formula  space group  system  expt.  functional  result
Ca2Mg2Hg  I4/mmm  -  -  PBEsol, harmonic  ω_upper/ω_lower for the first phonon band gap (PBEsol, 1 if none) 1; zero-point vibrational energy calculated with PBEsol 24.1 meV per atom; vibrational entropy at 298 K (PBEsol) 202.5 J/(mol K)
CsPb2InO6  C2/m  -  -  PBEsol, harmonic  ω_upper/ω_lower for the first phonon band gap (PBEsol, 1 if none) 1.38; zero-point vibrational energy calculated with PBEsol 51.1 meV per atom; vibrational entropy at 298 K (PBEsol) 273 J/(mol K)
BeAl2O4  R32  -  BeAl2O4 (Pnma): standard entropy 66.3 J/(mol K) (at 298 K, from the measured heat capacity); BeAl2O4 (chrysoberyl, Pnma): heat capacity 105.38 J/(mol K) (298 K)  PBEsol, harmonic  ω_upper/ω_lower for the first phonon band gap (PBEsol, 1 if none) 1.1; zero-point vibrational energy calculated with PBEsol 95.9 meV per atom; vibrational entropy at 298 K (PBEsol) 98.7 J/(mol K); vibrational heat capacity at 298 K from PBEsol harmonic phonon calculations 108.5 J/(mol K)
Os2PrB2  Fddd  -  -  PBEsol, harmonic  ω_upper/ω_lower for the first phonon band gap (PBEsol, 1 if none) 1.59; zero-point vibrational energy calculated with PBEsol 55.8 meV per atom; vibrational entropy at 298 K (PBEsol) 134.0 J/(mol K); vibrational heat capacity at 298 K from PBEsol harmonic phonon calculations 100.5 J/(mol K)
Re6NdSi2  I4/mmm  -  -  PBEsol, harmonic  ω_upper/ω_lower for the first phonon band gap (PBEsol, 1 if none) 1.59; zero-point vibrational energy calculated with PBEsol 35.1 meV per atom; vibrational entropy at 298 K (PBEsol) 284.4 J/(mol K); vibrational heat capacity at 298 K from PBEsol harmonic phonon calculations 206.1 J/(mol K)
LiPrPb6  Fm-3m  element: Li  -  PBEsol, harmonic  ω_upper/ω_lower for the first phonon band gap (PBEsol, 1 if none) 1; zero-point vibrational energy calculated with PBEsol 13.2 meV per atom; vibrational entropy at 298 K (PBEsol) 437.6 J/(mol K); vibrational heat capacity at 298 K from PBEsol harmonic phonon calculations 197.6 J/(mol K); mean vibration frequency ⟨ω⟩ of lithium atoms with the PBEsol functional 129 cm^-1; 1D u_rms (Li, 298 K, PBEsol) 0.296 Å
ZnHgTe2  P-4m2  element: Te  -  PBEsol, harmonic  ω_upper/ω_lower for the first phonon band gap (PBEsol, 1 if none) 1; zero-point vibrational energy calculated with PBEsol 19.4 meV per atom; vibrational entropy at 298 K (PBEsol) 188.4 J/(mol K); vibrational heat capacity at 298 K from PBEsol harmonic phonon calculations 97.2 J/(mol K); mean vibration frequency ⟨ω⟩ of tellurium atoms with the PBEsol functional 111 cm^-1; 1D u_rms (Te, 298 K, PBEsol) 0.123 Å
filled skutterudite Os4CaSb12  -  element: Ca  -  PBEsol, harmonic  ω_upper/ω_lower for the first phonon band gap (PBEsol, 1 if none) 1; zero-point vibrational energy calculated with PBEsol 23.8 meV per atom; vibrational entropy at 298 K (PBEsol) 680 J/(mol K); mean vibration frequency ⟨ω⟩ of calcium atoms with the PBEsol functional 59 cm^-1; Ca-sublattice mean force constant with the PBEsol functional 11 N/m